First-principles data

Ba4AuO in P21/m, #11
functional: r²SCAN
remark: metallic, and in good metals electrons carry most of the heat
bulk over shear modulus: 2.19
longitudinal sound speed: 2.32 km/s
transverse sound speed: 1.24 km/s
mean sound speed: 1.38 km/s
Debye temperature: 114 K
minimum lattice thermal conductivity: 0.20 W/(m K)

CaYSeS in R3m, #160, shear strain of +1.2% between the [0001] and [1-100] directions
functional: r²SCAN
lowest optical phonon at the zone centre (negative if imaginary): 152.2 cm⁻¹

rocksalt lanthanum antimonide in Fm-3m, #225
functional: PBE+D3
volume: 33.8 Å³ per atom
experiment: volume = 33.93 Å³/atom (diffraction)

RhIrCu in P63mc, #186
functional: r²SCAN
unscreened plasma energy of free electrons: 6.13 eV
least unscreened plasma energy over polarisations: 5.40 eV
plasmonic quality −ε1/ε2 at 633 nm: 0.75
sunlight absorbed by an opaque piece: 23 %
daylight through a 10 nm film: 15 %
width of hyperbolic range: 0.00 eV

K2Fe(PO4)2 in P-3, #147
functional: r2SCAN+U shifted to the HSE06 gap
theoretical onset above band gap: 0.00 eV
onset of direct absorption at 10 per μm: 0.62 eV
direct absorption at 589 nm: 0.44 per μm
efficiency of an ideal solar cell 0.5 μm thick by direct absorption: 13.2 %

BaYAuS3 in Cmcm, #63, S monovacancy, 8f site, fractional coordinates 0, 0.37, 0.55
functional: DD-RSH-CAM
remark: further charges may be stable; By its imaginary polar vibration the perfect crystal would distort at 0 K, and these numbers are for the undistorted form
transition level above valence band (+2/0): 1.01 eV
transition level below conduction band (+2/0): 1.82 eV

Ce2IrPtSi2 in Imm2, #44, superlattice with a 1 + 1 repeat
functional: r²SCAN
formation energy: -1.09 eV per atom

LiCdRuF6 in P-31c, #163
functional: r²SCAN
hole mass (in the ab plane): 15 m_e
hole mass (along c): 26 m_e

PmTbS3 in Pnma, #62
functional: HSE06
remark: 4f levels left out
theoretical least direct gap: 1.51 eV

MgSi10C10 in P3m1, temperature: 300
functional: HSE06
lattice thermal conductivity along c at 300 K by the Boltzmann equation in HSE06: 49.34 W/(m K)

NbSeBr3 in P2/c, #13, electron transport
functional: HSE06 with spin–orbit coupling
highest power factor over relaxation time (300 K): 7.3 ×10¹⁰ W/(m K² s)
highest power factor over relaxation time (600 K): 12 ×10¹⁰ W/(m K² s)
highest power factor over relaxation time (900 K): 12 ×10¹⁰ W/(m K² s)

Pb4Ti3TeO13 in R3m, #160
functional: r2SCAN with spin–orbit coupling
valence spin splitting: 0.00 meV
conduction spin splitting: 0.00 meV
conduction spin splitting coefficient α: 0.09 eV Å

Mg2AgSb in Fm-3m, #225
functional: PET-MAD-S 1.6+D3(BJ) (machine-learned potential)
elastic constant C11: 54.70 GPa
elastic constant C12: 62.33 GPa
elastic constant C44: 11.04 GPa

Y5Sn in Cmmm
functional: r²SCAN
states at the Fermi level per eV per atom of its element (Y 4d): 0.98
states at the Fermi level per eV per atom of its element (Sn 5s): 0.017
states at the Fermi level per eV per atom of its element (Sn 5p): 0.17

Lu4Ta12O35S in Cm, #8
functional: r2SCANh
theoretical band gap: 3.52 eV

YMoRu in Imma, #74
functional: r²SCAN
interband ε2 (3 eV): 16
interband ε2 (5 eV): 8.7

LiCdP in R-3m, #166
functional: LDA
volume: 18.0 Å³ per atom

W4Cr9 in R-3m
functional: rVV10
remark: doubtful: it includes the strain energy of another functional's geometry
formation energy: 0.08 eV per atom

AgCu5 in P4/mmm, #123, ε_[110] = -0.75%, uniaxial
functional: PBEsol
lowest optical phonon at the zone centre (negative if imaginary): 79.79 cm⁻¹

BaIr2Ge2 in I4/mmm, #139
functional: r²SCAN
unscreened plasma energy of free electrons: 3.09 eV
least unscreened plasma energy over polarisations: 2.62 eV
lowest plasmon: 12.45 eV
sunlight absorbed by an opaque piece: 52 %
daylight through a 10 nm film: 34 %
width of hyperbolic range: 0.00 eV

Y2Cu3ZnGa4 in P-4m2, #115
functional: r²SCAN
interband ε2 (3 eV): 10
interband ε2 (5 eV): 8.6

FrLaO2 in P63/mmc, #194
functional: r2SCAN+D3(BJ)-ATM
formation energy: -2.78 eV per atom

LiNO3 (lithium nitrate) in R-3c, #167
functional: r2SCAN with spin–orbit coupling
valence spin splitting: 0.00 meV
valence spin splitting coefficient α: 0.00 eV Å
conduction spin splitting: 0.00 meV
conduction spin splitting coefficient α: 0.00 eV Å

PaGeSe3 in Pmc21, #26
functional: HSE06
theoretical least direct gap: 0.59 eV

1L bismuth selenide on a platinum(111) electrode
functional: r2SCAN+rVV10
unrelaxed work of separation: 1.183 J/m²
spacing: 2.281 Å
work function of the contact: 5.857 eV
change of vacuum level on adding the sheet: -0.849 eV

VW4Al in C2/m, #12
functional: r²SCAN
formation energy: -0.08 eV per atom

KNd(SO4)2 in P-1, #2, at a temperature of 300 K
functional: r²SCAN
lattice thermal conductivity within one 100 nm grain (a): 0.93 W/(m K)
lattice thermal conductivity within one 100 nm grain (b): 0.95 W/(m K)
lattice thermal conductivity within one 100 nm grain (c): 0.77 W/(m K)

Ga2TeSe2 in I41md, #109
functional: at 0 K, r2SCAN
largest clamped Pockels coefficient r: 1.78 pm/V
largest clamped n³r over the permittivity along the field: 3.35 pm/V
clamped n³r in the best direction: 25.7 pm/V

NaMnCl3 (sodium manganese trichloride) in R-3, #148, -3% (11-20) biaxial strain
functional: r²SCAN
volume: 22.5 Å³ per atom
experiment: unstrained NaMnCl3 (R-3): volume = 23.36 Å³/atom (diffraction)

W3MoGe2Si6 in Pm, #6, ε_[010] = +2%, uniaxial
functional: r²SCAN
lattice constant a: 4.551 Å
lattice constant b: 4.673 Å
lattice constant c: 7.914 Å
density: 9.482 g/cm³
mean distance to the nearest neighbour: 2.584 Å
shortest distance from Mo to its first shell of neighbours: 2.592 Å

Er2Mo2C3 in C2/m, #12
functional: r²SCAN
remark: metallic, and in good metals electrons carry most of the heat
bulk over shear modulus: 1.54
longitudinal sound speed: 5.89 km/s
transverse sound speed: 3.47 km/s
mean sound speed: 3.85 km/s
Debye temperature: 471 K
minimum lattice thermal conductivity: 1.2 W/(m K)

NaOsO3 in Pnma, #62
functional: MS2
elastic constant C33: 268 GPa
elastic constant C44: 69.7 GPa
elastic constant C66: 76.1 GPa